DFT results

crystal  symmetry  case  theory  remark  highest phonon wavenumber at q = 0 (without LO–TO splitting) [cm-1]  experimental value
HSO3F  P212121  -  r2SCAN+rVV10  without LO-TO splitting  3099  -
Rb2AgPS4  No. 2  -  r2SCAN+rVV10  without LO-TO splitting  574  -
SrFeSbO5  No. 15  -  r2SCAN+U  without LO-TO splitting  813  -
In7Sn3  No. 12  -  SevenNet-0 (machine-learned potential)  doubtful: it relaxed to a cell whose proportions differ from the given one's by over 8%; without LO-TO splitting  73  -
rhombohedral Ba2BiTaO6  -  P = 10 GPa  r2SCAN meta-GGA  without LO-TO splitting  831  -
AgTl5  No. 123  -  DFT (PBEsol)  without LO-TO splitting  92  -
pyrite-type PtSb2  Pa-3  -  SevenNet-0 (machine-learned potential)  without LO-TO splitting  161  highest zone-centre phonon 202 cm⁻¹ (single crystal, 295 K, far-infrared reflectivity)
HfTi2Ag3  No. 123  cell parameters taken from HfTi2Zn3  DFT (PBEsol)  without LO-TO splitting  250  -
Ba2InO3Br  No. 129  ε_biax = +2% in the (001) plane  r2SCAN meta-GGA  without LO-TO splitting  589  -
In4NAs2P  No. 156  -  PET-MAD-S 1.6 (machine-learned potential)  without LO-TO splitting  516  -
Rb2AuBr3Cl  No. 38  -  DFT (PBEsol)  without LO-TO splitting  239  -
211 MAX phase Ta2AlC  -  -  rev-vdW-DF2  without LO-TO splitting  666  -